Computed values

At the r²SCAN level, TaPd₈Al₂ (space group #71) shows a shear modulus of 69.9 GPa, a Young's modulus of 186 GPa, a Poisson ratio of 0.33, a density of 10.8 g/cm³, a hydrostatic bulk modulus of 180 GPa and a universal anisotropy index of 0.30.
At the PBEsol level, Ba2AlTaO6 (space group Fm-3m) (+0.5% uniaxial strain along [001]) shows a lowest optical phonon at the zone centre (negative if imaginary) of 133.9 cm⁻¹, a mean lattice thermal conductivity at 300 K of 8.722 W/(m K), a lattice thermal conductivity across the c axis at 300 K of 8.832 W/(m K), a lattice thermal conductivity along the c axis at 300 K of 8.503 W/(m K) and a mean lattice thermal conductivity at 300 K with a single isotope of each element of 8.754 W/(m K).
According to r²SCAN, MoRhSi (space group Pnma) has a field gradient Vzz (Mo) of -4.01 ×10²¹ V/m², a field gradient's asymmetry (Mo) of 0.11, a quadrupole coupling size (Mo) of 2.13 MHz, a highest NQR line (Mo) of 0.638 MHz, a field gradient Vzz (Rh) of 1.46 ×10²¹ V/m² and a field gradient's asymmetry (Rh) of 0.98.
According to r²SCAN, TiMnGa (space group #194) has an electrons per atom (filled shells, Ga 4p) of 2.8 and a band centre from the Fermi level (filled shells, Ga 4p) of -2.79 eV.
At the HSE06 level, Cu3Se2 (space group P-421m) shows a calculated band gap of 0.00 eV.
At the mBEEF level, L12 Fe₃Ge (under biaxial strain of +1.6% in the (001) plane) shows a volume of 12.1 Å³ per atom. In the lab, unstrained Fe3Ge (P63/mmc) shows a volume of 12.21 Å³/atom (diffraction).
At the PET-MAD-S 1.6 (machine-learned potential) level, YNbGe (space group #139) shows a bulk modulus of 90 GPa.
At the r2SCAN + spin-orbit coupling level, conduction electrons in CsYMo₂O₈ (space group #13) shows a Seebeck coefficient at 900 K (doping 1e+18 per cm³) of -799 μV/K, a Seebeck coefficient at 900 K (doping 1e+19 per cm³) of -600 μV/K, a Seebeck coefficient at 900 K (doping 1e+20 per cm³) of -402 μV/K and a Seebeck coefficient at 900 K (doping 1e+21 per cm³) of -209 μV/K.
According to HSE06 + spin-orbit coupling, holes in BaAl2Te4 (space group Cccm) has a highest power factor over relaxation time (300 K) of 7.2 ×10¹⁰ W/(m K² s), a highest power factor over relaxation time (600 K) of 20 ×10¹⁰ W/(m K² s) and a highest power factor over relaxation time (900 K) of 30 ×10¹⁰ W/(m K² s).
At the r²SCAN level, NZP-type CdZr₄(PO₄)₆ (evaluated at temperature T = 300 K) shows a lattice thermal conductivity within one 100 nm grain (c) of 1.0 W/(m K).
According to HISS, Ni₇PtSn₈ (space group #164) (-2.25% uniaxial deformation along [1-100]) has a calculated band gap of 0.00 eV.
At the HSE06 level, H in an interstitial position in Rb₂NaHoF₆ (space group #87) (remark: 4f levels left out) shows a transition level above valence band (+1/-1) of 6.27 eV and a transition level below conduction band (+1/-1) of 2.62 eV.
According to r²SCAN, SrCaCu (space group #63) has an interband ε2 (3 eV) of 3.4 and an interband ε2 (5 eV) of 1.7.
At the r²SCAN level, VW₇ (space group #123) shows a mean Bader charge (V) of 0.89 e and a mean Bader charge (W) of -0.13 e.
At the r²SCAN level, HfNiRhPd (space group #47) shows a mean Bader basin volume (Hf) of 12.0 Å³, a mean Bader basin volume (Ni) of 12.6 Å³, a mean Bader basin volume (Rh) of 17.0 Å³ and a mean Bader basin volume (Pd) of 16.6 Å³.
According to r2SCAN+U+rVV10, KAgMnI₄ (space group #82) has an electron density of states mass of 0.56 m_e, an effective density of conduction states at 300 K of 1.1e+19 per cm³, a distance to the next conduction band of its spin of 0.26 eV, a hole mass of 3.8 m_e, a hole density of states mass of 4.4 m_e and an effective density of valence states at 300 K of 2.3e+20 per cm³.
At the DD-RSH-CAM level, a native Br interstitial in hexagonal cesium cadmium tribromide shows a transition level above valence band (+1/0) of 2.25 eV, a transition level below conduction band (+1/0) of 3.48 eV, a transition level above valence band (0/-1) of 2.51 eV and a transition level below conduction band (0/-1) of 3.22 eV.
At the r²SCAN level, Pt₂Co₃Rh₅Ni₆ (space group #42) shows a volume of 12.5 Å³ per atom.
According to r²SCAN, Pb₂MnNpS₅ (space group #36) has a sizes of spin moments (with spin-orbit coupling, Mn) of 4.05 μB and a sizes of spin moments (with spin-orbit coupling, Np) of 2.78 μB.
At the r2SCAN+rVV10 level, K₂CuGa₃Se₆ (space group #15) shows a mean Bader charge (K) of 0.82 e, a mean Bader charge (Cu) of 0.40 e, a mean Bader charge (Ga) of 1.08 e and a mean Bader charge (Se) of -0.88 e.
At the HSE06 level, Mg2BeP2 (space group P3m1) shows a volume of 17.7 Å³ per atom.
At the r²SCAN level, CuAg7 (space group R-3m) shows a unscreened plasma energy of free electrons of 9.07 eV, a least unscreened plasma energy over polarisations of 8.92 eV, a lowest plasmon of 7.16 eV, a plasmonic quality −ε1/ε2 at 633 nm of 10, a sunlight absorbed by an opaque piece of 10 % and a daylight through a 10 nm film of 58 %.
According to SevenNet-l3i5 (machine-learned potential), SmIrPt (space group #74) (in the unit cell of LaIrPt) has a lowest optical phonon at the zone centre (negative if imaginary) of 38.36 cm⁻¹.
At the r²SCAN level, Ti₃Pd₂Zn (space group #47) shows a states at the Fermi level of 0.73 per eV per atom.